Calculated properties

Within r²SCAN, calcite CaCO3 (R-3c) (remark: without LO-TO splitting) is found to have a highest phonon wavenumber at q = 0 (without LO–TO splitting) of 1444 1/cm. Experimentally, CaCO3 (calcite, R-3c) has a highest zone-centre phonon of 1440 cm⁻¹ (powder, film, micro-Raman).

Within r²SCAN, ScRu<sub>6</sub>P<sub>4</sub> (P-6m2) (remark: without LO-TO splitting) is found to have a highest phonon wavenumber at q = 0 (without LO–TO splitting) of 452 1/cm.

9R-barium metasilicate was studied in r²SCAN (remark: without LO-TO splitting), where its highest phonon wavenumber at q = 0 (without LO–TO splitting) equals 802 1/cm.

ZnInGaZrN4 (Pm) was studied in GGA-PBEsol (remark: without LO-TO splitting), where its highest phonon wavenumber at q = 0 (without LO–TO splitting) equals 696 1/cm.